Calculated properties

| formula | symmetry | system | measured | functional | remark | result |
|---|---|---|---|---|---|---|
| BaFeI₄ | No. 98 | - | - | r2SCAN+U+rVV10 | - | energy above the ground-state hull 82 meV/atom; mass density 4.19 g/cm3; SOC-corrected formation energy -1.164 eV per atom |
| body-centered orthorhombic BeH₂ | - | - | - | optB86b-vdW | - | elastic tensor component C33 91.3 GPa; elastic tensor component C44 32.9 GPa; elastic tensor component C66 24.3 GPa |
| Al₂Ga₂Yb(001) surface | No. 139 | outermost layer half a layer of Al, subsurface Ga | - | r²SCAN | - | vacuum work function 4.0 eV |
| Ag₂HgSe₃SiTe | No. 8 | (001) in-plane biaxial strain of +1.5% | - | r²SCAN | - | wavenumber of the lowest-lying optical phonon at the Brillouin zone centre (negative if imaginary) 10.36 1/cm |
| amorphous Sr₀.₈Si₀.₂O₁.₂/indium phosphide | - | - | - | dielectric-dependent PBE0 | a learned potential made the glass; this method failed its lab check | calculated E_g,ins 5.088 eV |
| Zr2PdH2 | I4/mmm | - | - | r²SCAN | - | imaginary part of the interband dielectric function at 0.5 eV 63; imaginary part of the interband dielectric function at 0.75 eV 36; imaginary part of the interband dielectric function at 1 eV 27; imaginary part of the interband dielectric function at 1.25 eV 22; imaginary part of the interband dielectric function at 1.5 eV 14; imaginary part of the interband dielectric function at 2 eV 8.7 |
| WCo4NiSi9 | R3m | -3.6% uniaxial strain along [1-100] | - | r²SCAN | - | calculated bandgap 0.0 eV |
| BiCuOSe | No. 129 | - | band gap = 0.8 eV (tetragonal ZrCuSiAs type, powder, 300 K, UV-Vis diffuse reflectance) | HSE06 | - | calculated bandgap 1.1 eV |
| BiIO₂Sr | No. 63 | temperature: 600 K | - | r²SCAN | - | κ_L along a in a single 100 nm grain 1.5 W m⁻¹ K⁻¹; b-axis κ_ph within one 100 nm crystallite 0.45 W m⁻¹ K⁻¹; lattice thermal conductivity along the c axis within a single 100 nm grain 2.2 W m⁻¹ K⁻¹ |
| NdSe₂Tl | No. 166 | - | - | r2SCAN+rVV10 | - | C11 77.7 GPa; C12 22.6 GPa; C13 29.7 GPa; C33 68.1 GPa; C44 29.1 GPa; C14 12.0 GPa |
| WC-type NNb | - | single bismuth impurity atom | - | r²SCAN | it replaces Nb | solution energy at the solubility limit 5.26 eV; change in volume on solute incorporation 8.5 Å³ per solute atom |
| Bi₂Cs₃Y | No. 72 | temperature: 300 | - | r²SCAN | - | c-axis phonon thermal conductivity κ_ph at T = 300 K (Boltzmann transport equation, r²SCAN meta-GGA) 0.60 W m⁻¹ K⁻¹ |
| N₆TaTiZr₄ | No. 99 | - | - | PBEsol | - | density of electronic states g(E) within roughly 0.4 eV on either side of the Fermi level 0.360 states/eV per atom; polycrystalline shear modulus in the Voigt-Reuss-Hill approximation 160.1 GPa; Young's modulus (Voigt–Reuss–Hill average) 404.0 GPa; elastic tensor component C11 492.3 GPa; elastic tensor component C12 245.2 GPa; elastic tensor component C13 116.0 GPa |
| P₃SSc₄ | No. 221 | - | - | r²SCAN | - | plasma frequency 3.97 eV; v_F,rms 7.30 ×10⁵ m/s; ρ·λ 22.9 ×10⁻¹⁶ Ω m² |
| anti-ThCr2Si2-type BiGd₂O₂ | - | +4.5% [100]/[001] shear strain | - | BEEF-vdW | - | density of electronic states g(E) within roughly 0.2 eV on either side of the Fermi level 0.145 states/eV per atom; spin polarization near E_F -13.94 %; highest spin magnetic moment among all atomic sites 6.743 Bohr magnetons |
| Al₂GaSiSr | No. 107 | - | - | r²SCAN | - | wavenumber of the lowest-lying optical phonon at the Brillouin zone centre (negative if imaginary) 106.3 1/cm |
| Al₇Cu₁₆Tm₆ | No. 225 | - | - | r²SCAN | - | number of electrons outside the atoms per formula unit 0.15 |
| cubic Cl₆K₂Te | - | - | - | r2SCAN+rVV10 | - | electron DOS effective mass 1.4 mₑ; effective DOS N_c (T = 300 K) 4.1e+19 cm^-3; energy separation between the two lowest conduction bands 0.98 eV; valence-band hole effective mass 1.8 mₑ; density-of-states mass m_d* for holes 8.6 mₑ; effective valence band density of states (300 K) 6.3e+20 cm^-3 |
| ScAlCO | R-3m | (01-12) surface | - | the study of adsorption in HSE06+D4 (starting from r2SCAN's structures) | at this coverage | ΔE_H* (HSE06+D4) -0.26 eV |
| K2Li4Lu4O9 | C2/m | - | - | HSE06 | - | heat of formation -2.7 eV per atom |
| Ag₅Pd₆Sb | No. 71 | - | - | r²SCAN | - | imaginary part of the interband dielectric function at 0.5 eV 68; imaginary part of the interband dielectric function at 0.75 eV 48; imaginary part of the interband dielectric function at 1 eV 33; imaginary part of the interband dielectric function at 1.25 eV 23; imaginary part of the interband dielectric function at 1.5 eV 20; imaginary part of the interband dielectric function at 2 eV 15 |
| amorphous scandium tantalate/gallium arsenide | - | - | - | r²SCAN | a learned potential made the glass; this method failed its lab check | volumetric mass density of the gate dielectric 5.611 g/cm3; ε_∞ of the gate dielectric 3.879 |
| PbRh₄Sc₂Zn | No. 166 | - | - | HSE06 | - | density of electronic states g(E) within roughly 0.2 eV on either side of the Fermi level 0.131 states/eV per atom |
| CeIrSb | No. 62 | - | - | r²SCAN | - | minimum Ir–Sb interatomic distance 2.69 angstrom; minimum Ce–Ir interatomic distance 3.01 angstrom |
| calcium sulfate hemihydrate (Ca₂(SO₄)₂·H₂O) | No. 5 | - | CaSO4(H2O)0.5 (alloy, bassanite, C2): bulk modulus = 67 GPa (powder, 298 K, second-order Birch-Murnaghan fit, 0-3 GPa, high-pressure synchrotron diffraction) | r²SCAN | - | ∂E_g/∂p 83.3 meV/GPa; calculated volume deformation potential of the band gap a_V -4.98 eV; calculated a_V (lowest direct gap) -5.32 eV; bulk modulus of elasticity 59.9 GPa |
| Ba₃Cu₂Ge₄ | No. 12 | - | - | r²SCAN | - | barium 5p occupation number per atom 6.0; centre of gravity of the occupied Ba 5p states with respect to the Fermi energy -13.57 eV; copper 3d occupation number per atom 9.8; centre of gravity of the occupied Cu 3d states with respect to the Fermi energy -2.90 eV; germanium 4s occupation number per atom 1.6; centre of gravity of the occupied Ge 4s states with respect to the Fermi energy -8.18 eV |
| CsLu2TaO6 | C2/m | - | - | r2SCANh | - | optical permittivity ε_opt 2.91; lowest zone-center optical phonon frequency 19 1/cm; ω_max(Γ) with LO–TO splitting 704 1/cm |
| tetragonal scheelite BiO₄V | No. 88 | O vacancy defect (Va_O) | - | DD-RSH-CAM | further charges may be stable | (2+/+) level relative to the valence band maximum 1.87 eV; (2+/+) level's depth below the conduction band minimum 2.03 eV |
| PtRhTa₂ | No. 123 | - | - | r²SCAN | metallic, and in good metals electrons carry most of the heat | ratio of bulk modulus to shear modulus 2.36; longitudinal sound velocity 4.88 km s⁻¹; transverse speed of sound 2.54 km s⁻¹; average speed of sound 2.84 km s⁻¹; θ_D 337 K; κ_ph,min 0.88 W m⁻¹ K⁻¹ |
| La5Y3As8 | R-3m | - | - | r2SCAN+rVV10 | - | heat of formation -1.8 eV per atom |
| Cu₄MgO₃ | No. 15 | - | - | r²SCAN | - | mass density 5.54 g/cm3; energy above the lowest-energy combination of other phases 113 meV/atom; atomization energy per atom 4.24 eV per atom |
| Ag₂MgO₆Se₂ | No. 12 | - | - | HSE06 | - | calculated bandgap 3.6 eV |